r²SCAN+D3(BJ)-ATM predicts that BaZnLa2O5 (Immm) has a minimum optical phonon frequency ω_min at the Γ point (imaginary modes negative) of -98.51 1/cm, a direction-averaged optical dielectric constant of 4.415 and a mean long-wavelength refractive index of 2.101.

r2SCAN meta-GGA gives Ru2CaSiAs (I4mm) a perceptual lightness L* of 74, an a* of -3, a color parameter b* of 11 and a C*ab of 11.

r2SCAN meta-GGA gives ZnCuP2O7 (P-1) a one-dimensional r.m.s. amplitude of vibration of copper atoms at 0 K of 0.043 Å, a one-dimensional r.m.s. amplitude of vibration of zinc atoms at 0 K of 0.044 Å, a one-dimensional r.m.s. amplitude of vibration of phosphorus atoms at 0 K of 0.040 Å and a one-dimensional r.m.s. amplitude of vibration of oxygen atoms at 0 K of 0.057 Å.

r2SCAN meta-GGA predicts that Pb10ZnCr6Si2O32F2 (P-1) has a calculated band gap of 2.43 eV.

r2SCAN meta-GGA predicts that double perovskite NbScCa2O6 has a V/N of 12.2 Å³/atom.

r2SCAN meta-GGA predicts that PaTl2F7 (C2/c) has a maximum phonon frequency of 536 1/cm.

r²SCAN+rVV10 gives amorphous Sn15.1Zn14.3In10.4O60.2 (remark: a learned potential made the glass; this method failed its lab check; its conductivities tend to be low) a κAF at room temperature of 0.810 W m-1 K-1 and a heat diffusivity at room temperature of 0.312 mm²/s.

HSE06 hybrid DFT predicts that TiSrN2 (R-3m) has a calculated direct band gap of 1.558 eV. When TiSrN2 (P4/nmm) is measured, the band gap is 1.63 eV (polycrystal, optical absorption edge).

r2SCAN meta-GGA predicts that PdS (P42/mmc) has a perceptual lightness L* of 75, an a* of -3, a color parameter b* of 3 and a C*ab of 4.

r2SCAN meta-GGA gives Cr8ZnAg3Se16 (R3m) a zz component of the Zn electric-field-gradient tensor in its principal axis system of 0.14 ×10²¹ V/m², a (Vxx − Vyy)/Vzz at the Zn site of 0.00, a magnitude of CQ(Zn) of 0.423 MHz and a max. NQR freq. (Zn) of 0.127 MHz.

r2SCAN meta-GGA predicts that La2OC2N4 (C2/c) (remark: without LO-TO splitting) has an ω_max(Γ) of 2047 1/cm.

r²SCAN+U gives SrCu(SO4)2 (P-1) an energy above the convex hull of 38 meV atom⁻¹ and a density ρ of 4.03 g/cm^3.

r2SCAN meta-GGA predicts that Ni12As5 (I4/m) has a bare plasma frequency ωpl of 3.03 eV, an rms electron group velocity at EF of 2.71 ×10⁵ m/s, a product of electrical resistivity ρ and carrier mean free path λ of 16.0 ×10⁻¹⁶ Ω m², a ħω_p,min of 2.73 eV, a maximum plasma frequency of 3.56 eV and a ρλ product along the best axis of 11.1 ×10⁻¹⁶ Ω m².

r²SCAN+rVV10 predicts that tetragonal V8N(100) on a rhombohedral lanthanum aluminate (11-20) substrate (remark: this method failed a lab check: work of separation) has a work of separation W_sep of 2.59 J/m2.

r2SCAN meta-GGA gives Nb5Ta2 (C2/m) a distance between nearest niobium atoms of 2.79 Å and a nearest-neighbour bond length d(Ta–Nb) of 2.85 Å.

HSE06 hybrid DFT predicts that GaAlPAs (R3m) (-3% uniaxial strain along [0001], other dimensions held) has a minimum optical phonon frequency ω_min at the Γ point (imaginary modes negative) of 76.25 1/cm.

r2SCAN meta-GGA predicts that Ni15Ca5B4 (P63/mmc) has a reflectivity for light of wavelength 450 nm of 51 %, a reflectivity for light of wavelength 550 nm of 56 %, a reflectivity for light of wavelength 633 nm of 59 % and a reflectivity for light of wavelength 650 nm of 59 %.

HSE06 hybrid DFT predicts that Fe substituting for Si in akimotoite (MgSiO3) (R-3) (7.14% Fe) (remark: doubtful: the result may owe much to the strain of another method's geometry) has a calculated maximum bandgap in the neighbourhood of the Fermi energy of 3.440 eV and a calculated E_LUMO − E_HOMO of 3.440 eV. In experiments on undoped MgSiO3 (enstatite, Pbca), the band gap is 8.8 eV (300 K, normal-incidence specular reflectance).

r²SCAN+rVV10 gives Hf6TeSe3 (Amm2) a minimum optical phonon frequency ω_min at the Γ point (imaginary modes negative) of 68.19 1/cm.

PET-OMat-S (machine-learned potential) predicts that Pd2YMg2 (I4/mmm) (lattice fixed to that of Mg2YNi2) has a minimum optical phonon frequency ω_min at the Γ point (imaginary modes negative) of 99.79 1/cm.

r2SCAN meta-GGA predicts that AlNaSiO4 (P213) has an n-type DOS effective mass of 0.52 m_0, an effective conduction band density of states (300 K) of 9.4e+18 cm⁻³, an energy distance from the lowest conduction band to the next of 2.57 eV, an effective mass of holes of 11 m_0, a mdh* of 20 m_0 and a Nv at room temperature of 2.2e+21 cm⁻³.

r2SCAN meta-GGA predicts that In3Nb12Ta (Pmmm) has a density ρ of 9.15 g/cm^3, a ΔE vs. competing phases of 4 meV atom⁻¹, an energy of cohesion of 5.84 eV per atom and a density of states at the Fermi energy of 1.08 per eV per atom.

HSE06+SOC predicts that Cu2MgGeSe4 (I-42m) has an intrinsic electrical conductivity divided by the relaxation time at 600 K of 5.5e-05 ×10¹⁸ per Ω m s and an intrinsic electrical conductivity divided by the relaxation time at 900 K of 0.0043 ×10¹⁸ per Ω m s.

r2SCAN meta-GGA gives ordered Ni3Ge0.5Si0.5 (P4/mmm) a bulk modulus B of 227 GPa.